Computed values

1. Pm-3m FeCo(110) on Pnma SrSnO3(001): r2SCAN+rVV10 minimum atom–atom distance between film and substrate 1.98 Å, interface dipole 1.02 eV
2. copper mercury gallium sulfide CuHg2GaS4 in #82: r²SCAN rate of change of the top mode's frequency with pressure 7.9 cm-1/GPa, Grüneisen parameter of the highest-frequency mode 1.63, minimum mode Grüneisen parameter for frequencies at or above 50 cm-1 0.6, bulk modulus 70 GPa
3. sodium chromium chloride Na2CrCl4 in #14: r2SCAN+U K/G 2.13, longitudinal speed of sound 4.17 km/s, transverse sound velocity 2.24 km/s, average acoustic velocity 2.50 km/s, Θ_D 264 K, glass limit of κ_lat 0.60 W/mK
4. TlTbS2 in R-3m, electrons: HSE (PF/τ)_max (300 K, abs(S) ≥ 100 μV/K) 17 ×10¹⁰ W/(m K² s)
5. C14H26N4O10 in #2: r2SCAN+SOC spin splitting of the valence band 0.00 meV, valence-band spin-splitting coefficient α 0.00 eV Å, spin-splitting energy ΔE (CB) 0.00 meV, linear spin-splitting coefficient of the conduction band 0.00 eV Å
6. francium potassium sulfide FrK3S2 in #26: r2SCAN+rVV10 3p-projected electron count per K site in the occupied bands 6.0, K 3p-band center vs. VBM (occupied states) -13.52 eV, 3p-projected electron count per S site in the occupied bands 5.4, S 3p-band center vs. VBM (occupied states) -0.49 eV
7. cubic nickel(II) oxide: vdW-DF-cx C33 388 GPa, C44 54.1 GPa, C66 54.1 GPa [lab value: C44 110 GPa (298 K, experiment quoted from du Plessis et al. 1971)]
8. magnesium cobalt aluminum oxide MgCo2Al6O12 in #141: r2SCAN+U calculated E_gap 4.22 eV
9. Ba6Zn2P in P21/c: r²SCAN magnetisation μ_0M 0.020 T, spin polarization at E_F -1 %
10. ordered Cd0.75Hg0.25S0.5Se0.5 in #156: EV93 harmonic mean of the directional hole effective masses 0.274 m_0
11. barium aluminum nitride Ba3Al2N4 in #15, at 300 kelvin: r²SCAN lattice thermal conductivity κ_L in the a direction 1.6 W/mK, b-axis lattice thermal conductivity 2.2 W/mK, κ_L,c 2.5 W/mK
12. indium(III) oxide in #12: GGA-PBEsol min. optical phonon freq. at Γ (imag. as negative) 63.56 cm⁻¹